When RhAuZn<sub>2</sub> (P4/mmm) is calculated with r2SCAN meta-GGA, the Rh 4d electron count per atom (filled states) is 8.8, the centre of gravity of the occupied Rh 4d states with respect to the Fermi energy is -2.25 eV, the Au 5d electron count per atom (filled states) is 9.7, the centre of gravity of the occupied Au 5d states with respect to the Fermi energy is -5.38 eV, the Zn 3d electron count per atom (filled states) is 10 and the centre of gravity of the occupied Zn 3d states with respect to the Fermi energy is -7.56 eV.
We ran r2SCAN meta-GGA on HfVMo (Imma) and found that its principal EFG component V<sub>zz</sub> at the Hf site is -0.86 ×10²¹ V/m², its quadrupole asymmetry parameter for hafnium is 0.03, its magnitude of C<sub>Q</sub>(Hf) is 70.4 MHz, its highest nuclear quadrupole resonance frequency of hafnium is 15.1 MHz, its principal EFG component V<sub>zz</sub> at the V site is -1.00 ×10²¹ V/m² and its quadrupole asymmetry parameter for vanadium is 0.19.
When Mn<sub>3</sub>Al<sub>4</sub> (Immm) is calculated with r2SCAN meta-GGA, the volumetric mass density is 4.49 g cm⁻³, the energy relative to competing phases is 121 meV per atom, the crystal binding energy relative to isolated atoms is 3.62 eV per atom and the density of states at the Fermi level is 0.53 per eV per atom.
When HgNp<sub>2</sub>Cl<sub>6</sub> (C2/m) is calculated with r2SCAN+rVV10 shifted to the HSE06 gap, the n<sub>∞</sub> is 1.83, the high-frequency dielectric constant is 3.35, the index of refraction at 589 nm is 1.87, the long-wavelength refractive-index anisotropy is 0.050, the birefringence value (Δn) at λ = 589 nm is 0.053 and the Abbe number (ν<sub>d</sub>) is 26.
We ran r2SCAN meta-GGA on RaPm<sub>2</sub>PdO<sub>5</sub> (P4/mbm) and found that its electron density-of-states effective mass is 9.0 m₀, its N<sub>c</sub> at 300 K is 6.8e+20 per cm³, its energy offset of the second conduction band from the first is 0.00 eV, its hole eff. mass is 4.1 m₀, its DOS effective mass m*<sub>DOS</sub> (holes) is 7.5 m₀ and its N<sub>v</sub> at 300 K is 5.2e+20 per cm³.
When InAgCl₅ (C2/c) is calculated with r2SCAN+rVV10, the average electron effective mass is 14.00 m₀.
When Pd<sub>4</sub>SnSe<sub>8</sub> (F-43m) is calculated with r2SCAN meta-GGA, the heat of formation is -0.27 eV per atom.
We ran r2SCAN+rVV10 on Sb<sub>8</sub>Te<sub>3</sub> (R-3m) and found that its rigidity modulus is 24.4 GPa, its elastic modulus is 59.8 GPa, its Poisson's ratio (μ) is 0.23, its volumetric mass density is 6.48 g cm⁻³, its K is 32.7 GPa and its elastic anisotropy index Aᵁ is 3.0.
When La<sub>2</sub>TiRh<sub>3</sub>As<sub>4</sub> (P-4m2) is calculated with r2SCAN meta-GGA, the ⟨q<sub>Bader</sub>⟩(La) is 1.57 e, the ⟨q<sub>Bader</sub>⟩(Ti) is 1.33 e, the ⟨q<sub>Bader</sub>⟩(Rh) is -0.64 e and the ⟨q<sub>Bader</sub>⟩(As) is -0.64 e.
Experiment gives Mg2Ga (P-62c) a volume of 20.15 Å³/atom (diffraction) and a formation enthalpy of -35.1 kJ/mol (referred to solid Mg and solid Ga). We ran RPBE on Mg<sub>2</sub>Ga (Pnma) (compare: elements) and found that its GGA-RPBE atomic volume is 21.08 Å³ per atom and its formation energy computed using the RPBE functional is -0.119 eV per atom.
When C<sub>15</sub>H<sub>20</sub>O<sub>3</sub> (P-1) is calculated with HSE06 hybrid DFT, the theoretical lowest direct bandgap is 5.29 eV and the theoretical band gap with SOC is 5.25 eV.
We ran r2SCAN meta-GGA on Y<sub>4</sub>PdO<sub>7</sub> (P-1) and found that its mean atoms-in-molecules (AIM) basin volume for Y is 12.4 Å3, its mean atoms-in-molecules (AIM) basin volume for Pd is 16.4 Å3 and its mean atoms-in-molecules (AIM) basin volume for O is 13.5 Å3.
When V<sub>6</sub>Cr<sub>5</sub>Ir (Immm) is calculated with r2SCAN meta-GGA, the ⟨q<sub>Bader</sub>⟩(V) is 0.62 e, the ⟨q<sub>Bader</sub>⟩(Cr) is -0.31 e and the ⟨q<sub>Bader</sub>⟩(Ir) is -2.19 e.
We ran r2SCAN meta-GGA on BaPt<sub>2</sub>S<sub>3</sub> (P4<sub>1</sub>2<sub>1</sub>2) and found that its largest squared electromechanical coupling factor for thickness-shear vibration is 0.0 %, its maximum effective transverse piezoelectric coefficient e<sub>31</sub>,f is 0.00 C/m2 and its max. energy harvesting FoM is 0 GPa.
When BaAlGeH (P3m1) is calculated with r2SCAN meta-GGA, the m<sub>h</sub>* (ab plane) is 0.54 m₀ and the hole mass parallel to the c-axis is 1.5 m₀.
When Na<sub>2</sub>MgZnSb<sub>2</sub> (Ibam) is calculated with r2SCAN+rVV10, the electron density-of-states effective mass is 0.40 m₀, the N<sub>c</sub> at 300 K is 6.4e+18 per cm³, the energy offset of the second conduction band from the first is 0.63 eV, the hole eff. mass is 0.39 m₀, the DOS effective mass m*<sub>DOS</sub> (holes) is 1.6 m₀ and the N<sub>v</sub> at 300 K is 5.3e+19 per cm³.
We ran r2SCAN+U+rVV10 on the CoSb<sub>2</sub>S<sub>2</sub>O<sub>4</sub>F<sub>12</sub> (001) surface (P-1) (top layer F, then F and O, from the bulk band edges) and found that its surface electron affinity is 5.26 eV.
We ran r2SCAN meta-GGA on Y<sub>3</sub>IrAl<sub>3</sub>SnSi (P-6) and found that its B<sub>0</sub> is 97 GPa.
We ran HSE06 + spin-orbit coupling on the junction between MgTe and InSb on a (110) MgTe substrate and found that its VBO (MgTe relative to InSb) is -1.63 eV, its theoretical E<sub>g</sub>(MgTe) is 3.01 eV and its theoretical E<sub>g</sub>(InSb) is 0.115 eV.
When Yb<sub>5</sub>Ag<sub>3</sub> (I4/mcm) is calculated with r2SCAN meta-GGA, the Re(ε) at 633 nm is -11 and the imaginary dielectric function ε<sub>2</sub>(633 nm) is 14.
We ran r2SCAN meta-GGA on NiPt (P-1) and found that its rigidity modulus is 83.9 GPa, its Poisson's ratio (μ) is 0.33, its volumetric mass density is 15.9 g cm⁻³, its K is 219 GPa and its elastic anisotropy index Aᵁ is 0.45.
We ran r2SCAN with HSE06 band edges on a Sc antisite on the La site (Sc<sub>La</sub>) in La<sub>2</sub>ScAlO<sub>6</sub> (P2<sub>1</sub>/c) (at the defect's most favorable μ limit) and found that its energy of formation for net charge 0 with the electron chemical potential at the VBM is 1.60 eV, its energy of formation for net charge -1 with the electron chemical potential at the VBM is 6.91 eV and its energy of formation for net charge -2 with the electron chemical potential at the VBM is 12.80 eV.
When SrCuP2 (Cmcm) is calculated with r2SCAN meta-GGA, the Im ε<sub>inter</sub> at ħω = 0.5 eV is 27, the Im ε<sub>inter</sub> at ħω = 0.75 eV is 16, the Im ε<sub>inter</sub> at ħω = 1 eV is 10, the Im ε<sub>inter</sub> at ħω = 1.25 eV is 5.1, the Im ε<sub>inter</sub> at ħω = 1.5 eV is 5.2 and the Im ε<sub>inter</sub> at ħω = 2 eV is 5.2.
We ran r2SCAN, from the optical spectrum on Mg<sub>5</sub>Ta<sub>3</sub>N<sub>8</sub> (R-3m) and found that its ω<sub>p</sub>,intra is 3.33 eV.
We ran r2SCAN meta-GGA on Sr<sub>2</sub>Ni<sub>3</sub>CuSi<sub>2</sub> (P3m1) and found that its electron–phonon coupling constant λ is 0.27, its relative contribution of the three lowest phonon branches to λ is 12 %, its SC transition temperature (Tc) is 0.00 K, its superconducting Tc from anisotropic theory is 0.14 K, its Sommerfeld constant γ including the electron-phonon factor (1 + λ) is 10 mJ/(K² mol of formula units) and its D(E<sub>F</sub>) including both spins is 0.43 per eV per atom.
We ran r2SCAN+rVV10 shifted to the HSE06 gap on alpha-Hf(HPO<sub>4</sub>)<sub>2</sub>·H<sub>2</sub>O and found that its direct absorption onset at α = 1 μm⁻¹ is 7.74 eV, its theoretical absorption edge offset above E<sub>g</sub> is 0.06 eV, its direct absorption onset at α = 10 μm⁻¹ is 7.85 eV, its 589 nm absorption coefficient due to k-conserving transitions is 0.00 per μm and its ideal PCE at 0.5 μm absorber thickness (direct transitions only) is 0.0 %.
When a neutral Y vacancy defect (v<sub>Y</sub>) in LaYCo (Immm) (Y-rich limit) is calculated with r2SCAN meta-GGA, the ΔE<sub>f</sub> is 2.39 eV.
We ran DD-RSH-CAM on a Sr-for-Ag substitution (Sr<sub>Ag</sub>) in AgCuZnSiTe<sub>4</sub> (I-4) and found that its donor level (+/0) above E<sub>v</sub> is 1.15 eV and its donor level (+/0) below E<sub>c</sub> is 0.01 eV.
We ran r2SCAN with HSE06 band edges on interstitial Ta (Ta<sub>i</sub>) in TlTaS<sub>3</sub> (Pnma) (at the defect's most favorable μ limit) (remark: further charges may be stable) and found that its formation energy with the Fermi level at midgap is 0.07 eV.
When a Cl-for-Se substitution (Cl<sub>Se</sub>) in RuSe<sub>2</sub> (Pa-3) (at the defect's most favorable μ limit) is calculated with r2SCAN with HSE06 band edges, the formation energy with the Fermi level at midgap is 0.57 eV.
We ran r2SCAN with HSE06 band edges on an O-for-As substitution (O<sub>As</sub>) in Be<sub>2</sub>Ge<sub>2</sub>AsP<sub>3</sub> (C2) (at the defect's most favorable μ limit) (remark: further charges may be stable) and found that its energy of formation for net charge +1 with the electron chemical potential at the VBM is 3.46 eV, its energy of formation for net charge 0 with the electron chemical potential at the VBM is 3.81 eV and its energy of formation for net charge -1 with the electron chemical potential at the VBM is 4.69 eV.
When Au<sub>3</sub>AsSe<sub>4</sub> (I-42m) is calculated with DFT (PBEsol), the heat of formation is 0.10 eV per atom.